Computed values

With r²SCAN+rVV10, we obtain for As5Re3SbSn (Fmm2) an average volume per atom of 17.9 Å^3/atom.
With DFT (r2SCAN), we obtain for C15 CaNi2 an average volume per atom of 15.0 Å^3/atom.
Measurements on CaF2 (Fm-3m) find a volume of 13.50 Å³/atom (100 K, diffraction). With hybrid DFT (HSE06), we obtain for cotunnite-type calcium fluoride an average volume per atom of 12.6 Å^3/atom.
When Pd (Fm-3m) is measured, the volume is 14.71 Å³/atom (diffraction). Calculations on fcc palladium with DFT (PBE) yield an average volume per atom of 15.3 Å^3/atom.
Calculations on Al2CuP5 (Pmn21) with DFT (r2SCAN) yield an average volume per atom of 18.8 Å^3/atom.
Experiment gives Be2N2Sr (I4/mcm) a volume of 11.93 Å³/atom (diffraction). With DFT (r2SCAN), we obtain for Be2N2Sr (I4/mcm) an average volume per atom of 11.8 Å^3/atom.
Experimentally, Sr2Pd3P3 (Pmmm) has a volume of 18.92 Å³/atom (diffraction). With DFT (r2SCAN), we obtain for Sr2Pd3P3 (Immm) an average volume per atom of 19.1 Å^3/atom.
Calculations on Sr2BeCrN4 (I-4) with DFT (r2SCAN) yield an average volume per atom of 13.1 Å^3/atom.
In the lab, CaCO3 (R-3c) shows a volume of 12.29 Å³/atom (298 K, diffraction). Calculations on CaCO3 (P21/m) with r²SCAN+rVV10 yield an average volume per atom of 11.4 Å^3/atom.
With DFT (r2SCAN), we obtain for Be4LaSi4Th (P4/mmm) an average volume per atom of 15.9 Å^3/atom.
Calculations on Au2BiP2 (Cmcm) with DFT (r2SCAN) yield an average volume per atom of 21.1 Å^3/atom.
Measurements on Sr3Al2Sn2 (Immm) find a volume of 31.21 Å³/atom (diffraction). Calculations on Sr3Al2Sn2 (Immm) with DFT (r2SCAN) yield an average volume per atom of 31.9 Å^3/atom.
In the lab, LaPt5 (P6/mmm) shows a volume of 18.42 Å³/atom (diffraction). With DFT (r2SCAN), we obtain for LaPt5 (P6/mmm) an average volume per atom of 18.7 Å^3/atom.
Measurements on AgAuZn2 (Fm-3m) find a volume of 15.60 Å³/atom (diffraction). Calculations on Heusler AgAuZn2 with DFT (r2SCAN) yield an average volume per atom of 15.5 Å^3/atom.
Calculations on C4CdCu2N4Sr (Pm) with DFT (r2SCAN) yield an average volume per atom of 17.7 Å^3/atom.
With DFT (r2SCAN), we obtain for C2O2Tl (C2/m) an average volume per atom of 15.8 Å^3/atom.
Calculations on S4SiTl4 (F-43m) with DFT (PBE) yield an average volume per atom of 36.5 Å^3/atom.
Calculations on SiTaW (P3m1) with DFT (r2SCAN) yield an average volume per atom of 16.6 Å^3/atom.
With DFT (r2SCAN), we obtain for Cu2GeTe2 (P-3m1) an average volume per atom of 22.0 Å^3/atom.
Calculations on RhAsTe (P213) with r²SCAN+rVV10 yield an average volume per atom of 19.7 Å^3/atom.
With DFT (r2SCAN), we obtain for BeSTeZn (R3m) an average volume per atom of 21.4 Å^3/atom.
With r²SCAN+D4, we obtain for AlBr5Sb2Te2 (P-1) an average volume per atom of 36.3 Å^3/atom.
Calculations on Ag3Te2Tl (P-6) with DFT (PBE) yield an average volume per atom of 26.6 Å^3/atom.
With r²SCAN+rVV10, we obtain for Al3CaCu2 (P6/mmm) an average volume per atom of 16.8 Å^3/atom.